Calculated properties

[r²SCAN] tetragonal CrPt12Zn3 (P4/mmm): density of states N(E) averaged over approximately EF ± 0.4 eV = 0.774 states/eV per atom, DOS spin polarization near EF = 13.61 %, maximum local spin moment = 2.920 μB
[r²SCAN+rVV10] r-BS (R-3m), at 300 K: median phonon mean free path for heat conduction = 270 nm, median speed of heat-carrying phonons = 5.8 km/s, median relaxation time τ of the heat carriers = 40 ps
[r²SCAN+rVV10] triclinic C10H9ClO3 (P-1): avg. Bader vol. (C) = 9.7 Å^3, avg. Bader vol. (H) = 5.0 Å^3, avg. Bader vol. (O) = 15.6 Å^3, avg. Bader vol. (Cl) = 31.2 Å^3
[r²SCAN] tetragonal CuFSSr (P4/nmm): cell volume per atom = 16.8 Å³/atom [measured: volume 16.94 Å³/atom (diffraction)]
[r²SCAN] hexagonal In3Mg3Ni2Pt (P-62m): density of states at the Fermi level with spin-orbit coupling = 0.36 per eV per atom
[r²SCAN] Pt2PdAl (Fmmm): Pt 5d orbital occupancy per atom = 9.0, mean energy of the filled platinum 5d states measured from the Fermi level = -3.30 eV, Pd 4d orbital occupancy per atom = 9.3, mean energy of the filled palladium 4d states measured from the Fermi level = -3.16 eV, Al 3p orbital occupancy per atom = 2.0, mean energy of the filled aluminum 3p states measured from the Fermi level = -4.53 eV
[HSE] MnP2O7 (P-1): max abs(m) in Mn atomic spheres = 2.58 μB
[r²SCAN+rVV10] amorphous Zn62In24Ga14 oxide (remark: a learned potential made the glass): material density = 5.94 g/cc
[PET-OMAD-S (machine-learned potential)] HfTiAl2 (P4/mmm), neutral Ti-on-Hf antisite, 32-atom cell, from the pure elements: defect formation enthalpy ΔHf = -0.01 eV
[r²SCAN] orthorhombic Cu2O3Sr (101) surface (Cmmm), top layer Cu2O3Sr, then Cu2O3Sr: onset of empty surface states below the bulk CB edge = 0.48 eV, azimuthally averaged tensile surface stress = 1.0 N/m
[r²SCAN+D3(BJ)] orthorhombic BiIZn (Cmcm), -0.8% uniaxial strain along [001]: cell volume per atom = 35.7 Å³/atom
[r²SCAN+rVV10 with HSE06 band edges] tetragonal Se4SnZn2 (I-4), V_Zn center, site 2a at 0 0 0 (remark: further charges may be stable): charge-state transition level (-1/-2) referenced to the VBM = 0.93 eV, charge-state transition level (-1/-2) under the CBM = 0.84 eV
[r²SCAN with HSE06 band edges] orthorhombic GaS5ScSr2 (Cmc2_1), V_Sc center, in the growth that favours it most (remark: further charges may be stable): formation energy for EF in the middle of the band gap = 1.59 eV
[r²SCAN with HSE06 band edges] rhombohedral Al10O16Zn (R3m), Ni_Zn center (remark: further charges may be stable): zero-phonon transition energy for electron capture by the q = +1 defect = 4.55 eV, lattice relaxation energy for electron capture by the +1 charge state = 0.96 eV, average vibrational quantum for electron capture by a centre of charge +1 = 87 meV, lower limit on the Huang–Rhys factor for electron capture by a center of charge +1 = 11.1, classical CC-diagram barrier to nonradiative electron trapping by a defect of charge +1 = 3.34 eV, Eem (radiative e⁻ capture, initial charge +1) = 3.59 eV
[TM] cubic CoFeGeRe (F-43m): cell volume per atom = 12.3 Å³/atom
[r²SCAN+U] rhombohedral CaHfMn2O6 (R3): compression modulus = 147 GPa
[r²SCAN+rVV10] monoclinic C10H4I2 (P2_1/c): average net Bader charge per C atom = -0.11 e, average net Bader charge per I atom = 0.40 e
[r²SCAN+rVV10] Se(10-10)/SrTiO3(110) interface: work of separation = 0.325 J m-2, d_min (film–substrate) = 2.59 Å, dipole potential step across the interface = -0.153 eV
[r²SCAN+rVV10] Ba2ZnS3 (Pnma), (101) surface, ending in Ba over 2 S and BaS, from the bulk band edges: surface ionization energy = 3.53 eV
[r²SCAN+rVV10] monoclinic NTb3Te3 (P2_1/c): CBM effective mass = 1.10 m₀
[r²SCAN] cubic AlCr4Se8 (F-43m): vibrational free energy at 50 K = 32 meV atom⁻¹, vibrational free energy at 100 K = 28 meV atom⁻¹, vibrational free energy at 200 K = 9 meV atom⁻¹, vibrational free energy at 298 K = -20 meV atom⁻¹, vibrational free energy at 600 K = -153 meV atom⁻¹, vibrational free energy at 1000 K = -389 meV atom⁻¹
[r²SCAN] orthorhombic Ga2Ti3V (Cmmm): calculated Eg = 0.00 eV
[DD-RSH-CAM] monoclinic Na2O7Sb4 (C2/c), Te_Sb center, site 8f at 0.21 0.43 0.28: charge-state transition level (+1/-1) referenced to the VBM = 3.74 eV, charge-state transition level (+1/-1) under the CBM = 1.46 eV, charge-state transition level (-1/-3) referenced to the VBM = 3.79 eV, charge-state transition level (-1/-3) under the CBM = 1.41 eV
[r²SCAN+rVV10] LaAgI4 (C2/m): electron effective mass m* (in-plane) = 1.3 m₀, n-type DOS effective mass = 4.4 m₀, effective conduction band density of states (300 K) = 2.3e+20 cm^-3, splitting between the lowest and second-lowest conduction bands = 0.49 eV, effective mass of a hole (m*h) = 1.0 m₀, mh* (∥ layers) = 0.81 m₀